DFT results

In experiments on InAs0.50Sb0.50 (alloy, zinc blende, F-43m), the band gap is 0.11 eV (film, 5 K, magneto-infrared transmission). In2AsSb (11-20) in P3m1 (4.5 Å film) was studied in PBE, where its computed bandgap energy equals 1.57 eV.
Sr3In2P4 in Pnnm was studied in HSE06, where its computed bandgap energy equals 1.31 eV.
Within HSE06, TiMgRb2O4 in Cc is found to have a computed bandgap energy of 5.58 eV.
TiThBa2O6 in Fm-3m was studied in HSE06, where its computed bandgap energy equals 4.43 eV.
As measured, BaF2 (Fm-3m) has a band gap of 10.6 eV. hexagonal BaF2 was studied in HSE06, where its computed bandgap energy equals 7.99 eV.
In experiments on Pd3Bi2Se2 (C2/m), the band gap is 0 eV (a metal, no gap). Within r2SCAN, Pd3Bi2Se2 in C2/m is found to have a computed bandgap energy of 0.00 eV.
In experiments on unstrained CaS (Fm-3m), the band gap is 4.41 eV. rock-salt CaS (+1.5% biaxial strain in the (001) plane) was studied in GW (G₀W₀@PBE), where its computed bandgap energy equals 4.10 eV.
KC2N3 in P-6 (no spin) was studied in r2SCAN, where its computed bandgap energy equals 3.88 eV.
Measurements on Ga3Ti (tetragonal, I4/mmm) find a band gap of 0 eV (a metal, no gap). Within PBE, Ga3Ti in P4/mmm is found to have a computed bandgap energy of 0.00 eV.
Rb4Sb2O5 in P21/m was studied in DD-r2SCANH with spin-orbit coupling, where its computed bandgap energy equals 4.66 eV.
As measured, unstrained Al (Fm-3m) has a band gap of 0 eV (a metal, no gap). Al (+1.6% biaxial strain in the (111) plane) was studied in AM05, where its computed bandgap energy equals 0.00 eV.
MgPbTl2Te4 in I-42m was studied in HSE06, where its computed bandgap energy equals 0.50 eV.